Simulation summary

Formula & Space group & observed & Functional & MLIP-relaxed volume (no DFT relaxation) [Å3/atom] & Formation energy from a machine-learning potential on its own relaxed structure without DFT relaxation [eV/atom] & Energy relative to competing phases from a machine-learning potential, on a geometry optimized with the potential but not with DFT [meV/atom] \\
\hline
GaHfOSe2 & P3m1 & - & a learned potential, on a structure that the potential relaxed and DFT didn't & 20.25 & -1.875 & 50 \\
GeIrS2 & P-1 & - & a learned potential, on a structure that the potential relaxed and DFT didn't & 17.79 & -0.394 & 145 \\
LiGa2Ge2 & P3m1 & - & a learned potential, on a structure that the potential relaxed and DFT didn't & 19.64 & -0.112 & 72 \\
BaZn2As2O8 & R-3 & BaZn2As2O8 (P21/c): volume = 15.90 Å³/atom (diffraction) & a learned potential, on a structure that the potential relaxed and DFT didn't & 12.82 & -2.034 & 11 \\
Mg5Rh4Hg2 & I4/mmm & - & a learned potential, on a structure that the potential relaxed and DFT didn't & 15.92 & -0.409 & 25 \\